Computed values

trigonal Cu2Pt6Re in P-3m1, trigonal | r²SCAN+rVV10 | share of sunlight that a flat surface absorbs: 25 % | plasmonic quality −ε1/ε2 at 633 nm: 0.70 | reflectance at 633 nm: 71 % | transmittance of daylight through a film 10 nm thick: 18 % | contrast of the reflectance between polarisations at 633 nm: 8 points | mean ε2 of the transitions between bands from 800 to 2500 nm: 64.5
trigonal InN2Sc in P3m1, trigonal | GGA-PBEsol | elastic constant C33: 157.6 GPa | elastic constant C44: 48.63 GPa | Poisson's ratio (Hill average): 0.348 | longitudinal speed of sound in a polycrystal: 6.186 km/s | transverse speed of sound in a polycrystal: 2.986 km/s | elastic Debye temperature: 407.1 K
orthorhombic carbon in Fmmm, orthorhombic, freestanding sheet, 1 ML | r²SCAN+rVV10 | cleavage energy: 0.36 J/m2
monoclinic Cd4SiTe6 in Cc, monoclinic | r²SCAN+rVV10 | volume: 32.3 Å³/atom
tetragonal Co2RhTa in P4/mmm, tetragonal | GGA-PBE | density of states within about 0.2 eV of the Fermi level: 0.877 states/eV per atom | mean Fermi velocity: 2.930 10⁵ m/s | shear modulus (Hill average): 139.2 GPa | Young's modulus (Hill average): 352.3 GPa | elastic constant C11: 387.9 GPa | elastic constant C12: 199.8 GPa
orthorhombic AgK2Se4V in Fddd, orthorhombic | HSE | theoretical least direct gap: 2.08 eV
MgZn2O3 in I4/mmm, -1.5% uniaxial strain along [001] | MS2 | energy relative to the unstrained cell: 1.171 meV/atom | uniaxial stress, positive in tension: -2.905 GPa
CaGaSiH in P3m1 | r²SCAN+rVV10 | magnetic moment: 0.00 μB/atom
tetragonal MoNbTi in I4mm, tetragonal | GGA-PBEsol | density of states within about 0.2 eV of the Fermi level: 1.397 states/eV per atom | mean Fermi velocity: 3.249 10⁵ m/s | Drude plasma energy (mean over directions): 5.503 eV | Drude plasma energy (in the basal plane): 6.024 eV | Drude plasma energy (along c): 4.274 eV | resistivity times mean free path, ρλ (mean over directions): 6.620 10⁻¹⁶ Ω m²
Sr2Mg17 in R-3m | r²SCAN | magnetic moment: 0.00 μB/atom
trigonal C3Gd8S6 in P-31m, trigonal | GGA-PBE | volume: 21.6 Å³/atom
Li–O pair in the 4 nm Ga18In18N36 layer | HSE06 multiphonon and radiative capture coefficients in Shockley-Read-Hall statistics | log10 of the SRH lifetime: -8.74 s
stetindite (cerium(IV) silicate) | Boltzmann equation in r²SCAN | mean lattice thermal conductivity in r2SCAN at 300 K: 11.15 W/(m K)
corundum-type Mg4Ta2O9 in P-3c1 | G0W0 from r²SCAN | theoretical excess of the least direct gap over the band gap by G0W0, before the exciton: 0.00 eV
cubic C4Hf3Nb in Pm-3m, cubic | GGA-PBEsol | formation energy: -0.94 eV/atom
tetragonal silicon disulfide in I-42d, tetragonal, (001) in-plane biaxial strain of -1.5% | r²SCAN | energy relative to the unstrained cell: 0.887 meV/atom | mean in-plane stress, positive in tension: -0.381 GPa
orthorhombic OSeSi in Cmc21, orthorhombic | r²SCAN+rVV10 (remark: without LO-TO splitting) | highest zone-center phonon: 1096 cm-1
orthorhombic B4MnN2O5 in Imm2, orthorhombic | r²SCAN | shear modulus: 201 GPa | Young's modulus: 488 GPa
LiHF2 in R-3m | HSE | magnetic moment: 0.00 μB/atom
HfTiB4 in P6/mmm, +3.6% uniaxial strain along [0001] | GGA-PBEsol | lowest optical phonon at the zone centre (negative if imaginary): 213.0 cm⁻¹
Li7V2O2Cl9 in C2/m | r²SCAN+U+rVV10 | density: 2.52 g/cm³ | energy above competing phases: 74 meV/atom
tetragonal Hf3O8Zr in P-42m, tetragonal, (001) in-plane biaxial strain of -0.75% | PET-OMAD-S (machine-learned potential) | energy relative to the unstrained cell: 2.171 meV/atom | mean in-plane stress, positive in tension: -4.300 GPa
hexagonal IK3MnO3 in P63/m, hexagonal | r²SCAN+rVV10 | density: 3.14 g/cm³ | energy above competing phases: -12 meV/atom | cohesive energy: 3.95 eV/atom
orthorhombic Cl2O2SmTm in Pmma, orthorhombic | GGA-PBE | formation energy: -3.07 eV/atom
orthorhombic N3Nb2O2Sc in Cmcm, orthorhombic | r²SCAN | formation energy: -2.08 eV/atom
GaAs doped to 10^19.3 cm⁻³ with zinc, grown at 600 °C in 10^−1 bar of hydrogen with the anion chemical potential a fraction 0.8 of the way from the anion-poor to the anion-rich limit, and subsequently annealed at 400 °C | HSE (33% exact exchange) defect energies in mass action | log10 of the holes per cm³: 19.30 | log10 of the compensating charge per cm³: 16.64 | supersaturation: -0.0517 eV
cubic Br8CaPb3 in Pm-3m, cubic | r²SCAN+rVV10 (remark: without LO-TO splitting) | highest zone-center phonon: 142 cm-1
trigonal BeCdSSe in P3m1, trigonal | GGA-PBEsol | elastic Debye temperature: 290.8 K
δ′-niobium mononitride in P63/mmc, hexagonal | GGA-PBEsol | elastic Debye temperature: 756.5 K [expt.: NbN (phase not stated): Debye temperature 309 K]
orthorhombic AlCdPS in Pmn21, orthorhombic | r²SCANh | formation energy: -0.82 eV/atom
hexagonal gallium(III) nitride, (0001) in-plane biaxial strain of -3% | Tersoff (force field) | volume: 10.9 Å³/atom [expt.: unstrained GaN (P63mc): volume 11.52 Å³/atom (diffraction)]
Ni2Be in I4/mmm | GGA-PBE | theoretical band gap: 0.00 eV